Measured properties

composition, source, unit cell volume
"ZnGa2S4 (defect chalcopyrite, I-4, Z = 2, 298 K, structure uncertain)", experimental, "290.4 Å³, or 20.74 Å³ per atom"
"ZnP4 (P41212, 20 atoms per cell)", experimental, "365.7 Å³, or 18.29 Å³ per atom"
"NbSnRh (F-43m, Z = 4, diffraction)", experimental, "230.6 Å³, or 19.21 Å³ per atom"
"Pb2Bi2Te5 (P-3m1, Z = 1)", experimental, "302.2 Å³, or 33.57 Å³ per atom"
"Mn7SiO12 (I41/acd, Z = 8, diffraction)", experimental, "1652 Å³, or 10.33 Å³ per atom"
"SnI4 (D1_1 (SnI4 type), Pa-3, 40 atoms per cell, diffraction)", experimental, "1838 Å³, or 45.96 Å³ per atom"
"LiAl (Fd-3m, 16 atoms per cell)", experimental, "259.2 Å³, or 16.20 Å³ per atom"
"NiCO3 (calcite type, R-3c, hexagonal axes, Z = 6)", experimental, "272.2 Å³, or 9.07 Å³ per atom"
"PbSe (rocksalt, Fm-3m, Z = 4)", experimental, "229.6 Å³, or 28.69 Å³ per atom"
"C10H6CoN6NaO8 (P-1, 32 atoms per cell, 293 K, diffraction)", experimental, "346 Å³, or 10.81 Å³ per atom"
"Tl3AsSe3 (R3m, hexagonal axes, 21 atoms per cell)", experimental, "588.9 Å³, or 28.04 Å³ per atom"
"AgCl (sodium chloride structure, Fm-3m, Z = 4, 298 K)", experimental, "170 Å³, or 21.25 Å³ per atom"
"Al9BaNi2 (P6/mmm, 12 atoms per cell, single crystal, X-ray diffraction)", experimental, "215.7 Å³, or 17.97 Å³ per atom"
"Li2HfTeO6 (R3, hexagonal axes, 30 atoms per cell, 295 K, powder XRD)", experimental, "318 Å³, or 10.60 Å³ per atom"
"Pd2MnSb (L2_1, Fm-3m, 16 atoms per cell, x-ray analysis)", experimental, "265.6 Å³, or 16.60 Å³ per atom"
"CeB4 (P4/mbm, Z = 4, diffraction)", experimental, "212.3 Å³, or 10.62 Å³ per atom"
"LiAlO2 (α, NaHF2 type, R-3m, hexagonal axes, 12 atoms per cell)", experimental, "96.58 Å³, or 8.05 Å³ per atom"
"ErAuPb (MgAgAs type, F-43m, 12 atoms per cell, X-ray powder diffraction)", experimental, "300 Å³, or 25.00 Å³ per atom"
"Fe2O3 (α (hematite), R-3c, hexagonal axes, 30 atoms per cell, powder, X-ray diffraction)", experimental, "302.9 Å³, or 10.10 Å³ per atom"
"CH4O3N4 (P-1, 48 atoms per cell, 153 K, diffraction)", experimental, "429.2 Å³, or 8.94 Å³ per atom"
"UPt4Ge12 (Im-3, Z = 2, 300 K, X-ray diffraction)", experimental, "633.6 Å³, or 18.63 Å³ per atom"
"MoSe2 (hexagonal, P63/mmc, Z = 2, 298 K)", experimental, "120.9 Å³, or 20.15 Å³ per atom"
"FeH5CNCl2O2 (C2/c, 48 atoms per cell, 90 K, diffraction)", experimental, "578.9 Å³, or 12.06 Å³ per atom"
"LaSc3B4O12 (C2/c, Z = 4, diffraction)", experimental, "882.9 Å³, or 11.04 Å³ per atom"
"Ni3W3C (E9_3, Fd-3m, 112 atoms per cell)", experimental, "1386 Å³, or 12.38 Å³ per atom"
"LiBr (Fm-3m, Z = 4, 298 K)", experimental, "165.5 Å³, or 20.68 Å³ per atom"
"TbSi2Ru2 (I4/mmm, 10 atoms per cell, diffraction)", experimental, "165.3 Å³, or 16.53 Å³ per atom"
"YbPd3 (Pm-3m, 4 atoms per cell, diffraction)", experimental, "65.94 Å³, or 16.48 Å³ per atom"
"MnPH2O5 (C2/c, Z = 4, diffraction)", experimental, "351.4 Å³, or 9.76 Å³ per atom"
"C8H6O5Zn (C2/c, Z = 4, 293 K, diffraction)", experimental, "826.8 Å³, or 10.34 Å³ per atom"
"CsAgO (I4/m, 24 atoms per cell, diffraction)", experimental, "648.2 Å³, or 27.01 Å³ per atom"
"SrPH3O4 (P21/c, 36 atoms per cell, diffraction)", experimental, "417 Å³, or 11.58 Å³ per atom"